First-principles data

When LaAgMgSe3 [C2/m] is calculated with r2SCAN+rVV10, the energy of formation is -1.49 eV/atom.
We ran r2SCAN+rVV10 with HSE06 band edges on a Se vacancy defect in triclinic TeSe [P1] (Wyckoff position 1a (0.5, 0.23, 0.68)) (remark: further charges may be stable) and found that its emission width at 300 K (hole capture at charge -2) is 0.16 eV.
We ran r2SCAN+D4 on brucite Mg(OH)2 and found that its isotropic shear modulus is 44.3 GPa, its isotropic Young's modulus is 106 GPa, its isotropic Poisson's ratio is 0.197, its elastic constant C11 is 176 GPa, its elastic constant C12 is 49.3 GPa and its elastic constant C13 is 15.3 GPa. As measured, it has a shear modulus of 33.4 GPa (Brillouin elastic constants), a C11 of 156.7 GPa (brucite, trigonal, single crystal, 300 K, Brillouin scattering), a C12 of 44.4 GPa (brucite (CdI2-type, trigonal), single crystal, 300 K, Brillouin spectroscopy) and a C13 of 12 GPa (brucite, trigonal, single crystal, 300 K, Brillouin scattering).
We ran PET-OMat-S+D3(BJ) (machine-learned potential) on HfS2 [R-3m] (at 1 GPa) and found that its lowest optical phonon at the zone centre (negative if imaginary) is 146.5 cm⁻¹.
We ran r2SCAN meta-GGA on Ca4Sn3GeN8 [R-3m] and found that its mean Bader charge (Ca) is 1.46 e, its mean Bader charge (Sn) is 2.06 e, its mean Bader charge (Ge) is 1.85 e and its mean Bader charge (N) is -1.73 e.
We ran r2SCAN meta-GGA on tetragonal Ti2AuC (titanium gold carbide) [P4/nmm] and found that its density is 9.19 g/cm³, its energy above competing phases is 68 meV/atom, its cohesive energy is 5.80 eV/atom and its states at Fermi level is 0.34 per eV per atom.
We ran DFT (PBEsol) on rhombohedral NaMgZnBO3Br2 [R3] and found that its lowest optical phonon at the zone centre (negative if imaginary) is 34.94 cm⁻¹, its mean electronic relative permittivity is 2.641, its long-wavelength refractive index (mean over directions) is 1.625 and its birefringence (extraordinary less ordinary index) is 0.021.
We ran HSE06 hybrid DFT on Sr2AgF6 [Cmce] and found that its sizes of the largest moments within atomic spheres (Ag) is 0.62 μB.
When tetragonal La2YGaC (lanthanum yttrium gallium carbide) [P4/mmm] is calculated with r2SCAN meta-GGA, the energy of formation is -0.40 eV/atom.
When trigonal NaLiCdO2 (sodium lithium cadmium oxide) [P3m1] ((11-20) biaxial strain, ε = +1.5%) is calculated with r2SCANh, the theoretical band gap is 2.17 eV.
We ran r2SCAN meta-GGA on orthorhombic Mn2Co2GeSi [Pmc21] and found that its volume is 12.5 Å³/atom.
We ran optB88-vdW on Nb2Sn3S10 [C2/m] (remark: doubtful: it includes the strain energy of another functional's geometry) and found that its energy of formation is -0.73 eV/atom.
When cubic MgNi3B (magnesium nickel boride) [Pm-3m] is calculated with r2SCAN meta-GGA, the interband ε2 (0.5 eV) is 41, the interband ε2 (0.75 eV) is 41, the interband ε2 (1 eV) is 35, the interband ε2 (1.25 eV) is 33, the interband ε2 (1.5 eV) is 24 and the interband ε2 (2 eV) is 15.
We ran r2SCAN shifted to the HSE06 gap on tetragonal MgP4 (magnesium phosphide) [P41212] and found that its theoretical onset above band gap is 0.02 eV, its onset of direct absorption at 10 per μm is 2.65 eV, its direct absorption at 589 nm is 0.00 per μm and its efficiency of an ideal solar cell 0.5 μm thick by direct absorption is 19.0 %.
We ran r2SCAN meta-GGA on Be8GeSi2As2Se7 [Pmm2] and found that its volume is 18.0 Å³/atom.
When cubic Ta-W-Fe compound Ta2WFe [Fm-3m] is calculated with r2SCAN + spin-orbit coupling, the orbital moments (spins along c, W) is -0.002 μB, the orbital moments (spins along c, Fe) is 0.072 μB, the orbital moments (spins along a, W) is -0.012 μB and the orbital moments (spins along a, Fe) is 0.088 μB.
We ran r2SCAN and r2SCAN+rVV10 on rhombohedral Sr4Se3S [R-3m] and found that its static permittivity is 10.2.
When a Cu interstitial defect in monoclinic Sb2(SO4)3 [P21/c] is calculated with r2SCAN with HSE06 band edges, the transition level above valence band (0/-1) is 3.99 eV and the transition level below conduction band (0/-1) is 1.59 eV.
When tetragonal KNbF6 (potassium niobium fluoride) [P42/mcm] is calculated with r2SCAN meta-GGA, the electron mass (in the ab plane) is 31 m_e.
When monoclinic Rb2AcPaTe4 (rubidium actinium protactinium telluride) [P2/m] is calculated with r2SCAN+rVV10, the energy of formation is -1.43 eV/atom.
When monoclinic AgNiSe3 (silver nickel selenide) [C2/m] is calculated with r2SCAN meta-GGA, the states at the Fermi level is 0.13 per eV per atom.
When orthorhombic WFeB2 (tungsten iron boride) [Pnma] is calculated with DFT-LDA, the density of states within about 0.4 eV of the Fermi level is 0.472 states/eV per atom.
When orthorhombic C9H19AlN2 [Pmmn] is calculated with r2SCAN+rVV10, the mean electron mass is 4.40 m_e.
When monoclinic EuPd2(SO4)4 [C2/m] is calculated with r2SCAN meta-GGA, the field gradient Vzz (S) is 2.12 ×10²¹ V/m², the field gradient's asymmetry (S) is 0.88, the quadrupole coupling size (S) is 3.56 MHz and the highest NQR line (S) is 2.00 MHz.
When Li3Ti2V2O8 [C2/m] is calculated with r2SCAN+U shifted to the HSE06 gap, the theoretical onset above band gap is 0.29 eV, the onset of direct absorption at 10 per μm is 1.69 eV, the direct absorption at 589 nm is 30 per μm and the efficiency of an ideal solar cell 0.5 μm thick by direct absorption is 22.7 %.
We ran r2SCAN + spin-orbit coupling on orthorhombic MoTe2 (molybdenum telluride) [Cmce] and found that its valence spin splitting is 0.00 meV, its valence spin splitting coefficient α is 0.00 eV Å, its conduction spin splitting is 0.00 meV and its conduction spin splitting coefficient α is 0.00 eV Å.
We ran r2SCAN meta-GGA on trigonal TlMnTeO6 [P312] and found that its daylight through a 10 nm film is 74 %, its width of hyperbolic range is 0.11 eV and its mean interband ε2 from 800 to 2500 nm is 1.2.
When monoclinic RbNaHgI4 (rubidium sodium mercury iodide) [P21/m] is calculated with r2SCAN+rVV10, the energy above hull is 34 meV/atom, the cohesive energy is 2.25 eV/atom, the density is 4.77 g/cm³ and the formation energy with spin-orbit coupling is -1.023 eV/atom.
When triclinic C12H16Cl2N2Si [P-1] is calculated with r2SCAN+rVV10, the volume is 9.8 Å³/atom. Experiment gives it a volume of 10.39 Å³/atom (173 K, diffraction).
When monoclinic Sc4AsTe2Se [P2/m] is calculated with r2SCAN meta-GGA, the energy of formation is -1.54 eV/atom.
We ran r2SCAN meta-GGA on tetragonal Mn-Fe-Al compound MnFeAl [P4/nmm] and found that its electrons per atom (filled shells, Mn 3d) is 5.6, its band centre from the Fermi level (filled shells, Mn 3d) is -3.27 eV, its electrons per atom (filled shells, Fe 3d) is 6.8, its band centre from the Fermi level (filled shells, Fe 3d) is -2.58 eV, its electrons per atom (filled shells, Al 3p) is 2.7 and its band centre from the Fermi level (filled shells, Al 3p) is -3.79 eV.
When tetragonal BaSeO4 [I41/a] (temp. 300 K) is calculated with r2SCAN meta-GGA, the median free path (heat carriers) is 6.4 nm, the median speed (heat carriers) is 2.1 km/s and the median lifetime (heat carriers) is 2.9 ps.